First-principles data

## AlAs
PET-OMAD-S (machine-learned potential) results
Hill-averaged shear modulus GH: 36.71 GPa
Hill-averaged Young's modulus: 93.23 GPa
second-order elastic constant C11: 99.95 GPa
second-order elastic constant C12: 51.20 GPa
second-order elastic constant C44: 48.32 GPa
largest normal-mode wavenumber at the simulation cell's Brillouin-zone center: 373.7 cm^-1
experiment: shear modulus 42.4 GPa, Young's modulus 116 GPa, C11 119.3 GPa (zinc blende, 300 K), C12 57 GPa (zincblende, 298 K), C44 57.2 GPa (zinc blende, 300 K)

## cubic ScB12 [Fm-3m, No. 225]
GGA-PBE results
magnetic moment per atom: 0.00 Bohr magnetons per atom

## rhombohedral KYS2 [R-3m, No. 166], at 6 GPa
GGA-PBEsol results
volume per atom: 22.6 Å³/atom
experiment: KYS2 (R-3m) at ambient pressure: volume 25.54 Å³/atom (293 K, diffraction)

## NeIn [P-3m1]
r2SCAN+rVV10 results
theoretical density: 4.55 g/cc
energy relative to the most stable decomposition products: 83 meV per atom
crystal binding energy relative to isolated atoms: 1.28 eV/atom
electronic density of states at the Fermi level N(EF): 0.20 per eV per atom

## monoclinic LiZnBO3 [Cc, No. 9]
HSE results
calculated bandgap energy: 5.45 eV

## rhombohedral Ti7F27 [R-3, No. 148]
r2SCAN+U results
formation enthalpy: -3.59 eV/atom

## tetragonal MgHgSiTe4 [I-4, No. 82]
r²SCAN results
theoretical density: 5.50 g/cc
energy relative to the most stable decomposition products: 23 meV per atom
crystal binding energy relative to isolated atoms: 2.66 eV/atom

## rhombohedral MgZnO2 [R-3m, No. 166], +1.6% uniaxial strain along [1-100]
PET-OMAD-S (machine-learned potential) results
volume per atom: 9.6 Å³/atom

## galena (PbS) [Fm-3m, No. 225]
r²SCAN results
volume per atom: 26.7 Å³/atom
experiment: volume 25.98 Å³/atom (200 K, diffraction)

## cubic ZrBe13 [Fm-3c, No. 226]
r²SCAN results
theoretical density: 2.77 g/cc
energy relative to the most stable decomposition products: -31 meV per atom
crystal binding energy relative to isolated atoms: 4.15 eV/atom
electronic density of states at the Fermi level N(EF): 0.19 per eV per atom
experiment: density 2.72 g/cm³ (X-ray)

## rhombohedral Bi2MgTe4 [R-3m, No. 166]
r2SCAN+rVV10 results
shear modulus: 19 GPa
E: 47 GPa

## rock-salt YSb [Fm-3m]
r²SCAN results
volume per atom: 29.9 Å³/atom
experiment: volume 29.28 Å³/atom (diffraction)

## monoclinic Hf3SSe5 [Cm, No. 8], two-dimensional (2D) nanosheet, 1 layer
PBE+D3(BJ) results
energy of cleavage: 0.42 J/m²

## monoclinic Gd9O3N7 [Cm, No. 8]
GGA-PBE results
maximum atomic magnetic moment μ_max: 6.84 μB
spontaneous magnetization: 1.34 T
energy change from FM to the most stable non-FM ordering: -4 meV per magnetic atom

## 1T-HfSe2 [P-3m1], sheet, 2 layers
SevenNet-l3i5+D3(BJ) (machine-learned potential) results
energy of cleavage: 0.44 J/m²

## trigonal Mg2In2Se5 [P-3m1, No. 164]
HSE results
calculated bandgap energy: 1.45 eV

## monoclinic PdP2 [C2/c, No. 15]
PET-OMAD, Reuss's bound at 300 K (on a structure that the potential relaxed and DFT didn't) results
MLIP-predicted bulk modulus (Reuss average) at 300 K: 101 GPa

## rhombohedral CaBi2SeS3 [R3m, No. 160]
r²SCAN results
ε_elec from r2SCAN: 9.34

## α-ZrI2
vdW-DF3-opt2 results
volume per atom: 31.5 Å³/atom
experiment: volume 31.61 Å³/atom (diffraction)

## orthorhombic SrCa(CO3)2 [Pmc2_1, No. 26]
r²SCAN results
theoretical density: 3.34 g/cc
energy relative to the most stable decomposition products: 3 meV per atom
crystal binding energy relative to isolated atoms: 6.06 eV/atom

## rhombohedral NaInO2 [R-3m, No. 166]
GGA-PBEsol results
second-order elastic constant C33: 146.8 GPa
second-order elastic constant C44: 44.10 GPa
Voigt-Reuss-Hill Poisson ratio ν_VRH: 0.254
longitudinal acoustic velocity (polycrystalline average): 5.599 km s⁻¹
transverse wave speed cT in a polycrystalline solid: 3.215 km s⁻¹
Debye temperature (elastic): 459.2 K

## monoclinic Sr2MnZrO6 [C2/m, No. 12]
r²SCAN results
formation enthalpy: -3.11 eV/atom

## monoclinic Ca2NiAg2Zn4 [Cm, No. 8]
PET-OMat results
isochore slope dP/dT at 300 K computed with a machine-learned force field: 4.07 MPa/K

## orthorhombic AgAlS2 [Ibam, No. 72]
r2SCAN+D4 results
magnetic moment per atom: 0.00 Bohr magnetons per atom